Calculated properties

Calculations on KTaCl6 (P312) with r2SCAN+rVV10 yield a ΔE_f of -1.82 eV atom⁻¹.
With PBE, we obtain for Ca₃BN₃ (P4/mmm, #123) a softest optical mode frequency at q = 0 (negative if unstable) of 109.7 cm^-1.
With PBEsol, we obtain for Cs3LiF4 (Pm-3m) a ΔE_f of -2.48 eV atom⁻¹.
With r2SCAN+U, we obtain for ScCr₂ZrF₁₂ (P1, #1) a D_calc of 3.38 g/cm^3 and an energy relative to competing phases of 43 meV atom⁻¹.
With r2SCAN, we obtain for LiInSi₂O₆ clinopyroxene a D_calc of 4.04 g/cm^3, an energy relative to competing phases of 0 meV atom⁻¹ and a cohesive energy of the solid of 5.69 eV atom⁻¹.
Calculations on AgScSe₂ (R3m, #160) with r2SCAN+rVV10 yield a mean atomic volume of 23.4 A^3/atom.
Calculations on Hf₃Zr₂NiSn₃ (P6₃/mcm, #193) with r2SCAN yield a D_calc of 10.16 g/cm^3, an energy relative to competing phases of 40 meV atom⁻¹, a cohesive energy of the solid of 5.51 eV atom⁻¹ and a total density of states (TDOS) at E_F of 0.81 per eV per atom.
Calculations on Cu₂GeSe₃ (copper germanium selenide) (C2, #5) with PBE yield a ΔE_f of -0.19 eV atom⁻¹. Experiment gives Cu2GeSe3 (Cc) a formation enthalpy of -173.9 kJ/mol, or -0.3004 eV/atom (powder, 298 K, EMF with a solid Cu+ electrolyte).
Calculations on NaScHfO4 (Cmc21) with r2SCAN yield a total magnetic moment per atom of 0.00 μ_B/atom.
With r2SCAN+U, we obtain for Fe₂O₃ (ferric oxide) (Pnma, #62) a total magnetic moment per atom of 0.00 μ_B/atom. In experiments on Fe2O3 (phase not stated), the saturation moment per atom is 0.48 μB (saturation moment at 0 K, printed per Fe atom, ferromagnetic form).
Calculations on sulvanite-type copper niobium sulfide (P4̄3m, #215) with HSE06 yield a calculated band gap of 2.68 eV.
With PBEsol, we obtain for AlBN₂ (P4̄m2, #115) (+1.2% shear, axes [100] and [001]) a low-frequency dielectric constant of 10.3.
Calculations on wurtzite zinc sulfide with LDA yield a hole effective mass (harmonic mean over directions) of 0.411 m₀. When ZnS (P63mc) is measured, the hole mass is 1.4 m_e (along c, top).
With r2SCAN, we obtain for Y5Pt3 (P63/mcm) a D_calc of 8.94 g/cm^3, an energy relative to competing phases of 41 meV atom⁻¹, a cohesive energy of the solid of 5.75 eV atom⁻¹ and a total density of states (TDOS) at E_F of 0.90 per eV per atom.
Calculations on TaP (tantalum phosphide) (P6̄m2, #187) (biaxial ε_∥ = -2.25%, (112̄0) plane) with r2SCAN yield an out-of-plane strain normal to (112̄0) of 2.253 %.
With r2SCAN+rVV10, we obtain for BaPdP₂ (Cmcm, #63) a mean atomic volume of 23.6 A^3/atom.